Simulation summary

* SbTe3 (C2/m, No. 12): r2SCAN+rVV10 computed band gap 0.00 eV
* CuTi2W (Fm-3m, No. 225): DFT-r2SCAN computed band gap 0.00 eV
* Ag3HfInO5 (Cmc21, No. 36): DFT-r2SCAN computed band gap 1.50 eV
* CoNb4Se8 (P63/mmc): DFT-r2SCAN computed band gap 0.00 eV
* Ag2CdSiS3Te (Cm): M06 computed band gap 2.03 eV
* PSn3Y5 (P63/mcm, No. 193): DFT-r2SCAN computed band gap 0.00 eV
* Ag2CaCl8Pu (P2/m, No. 10): r2SCAN+U computed band gap 0.43 eV
* AlMg30MnO32 (P4/mmm, No. 123): DFT-HSE06 computed band gap 0.38 eV
* MgO (Fm-3m): DFT-HSE06 computed band gap 6.39 eV [measured: band gap 7.83 eV (rock salt)]
* SrCeCuSe4 (P21/m): DFT-HSE06 computed band gap 0.00 eV
* AlCaCl7Ge (P3, No. 143): DFT-HSE06 computed band gap 5.73 eV
* MgS3Sr2 (P-3m1, No. 164): DFT (LDA) computed band gap 2.14 eV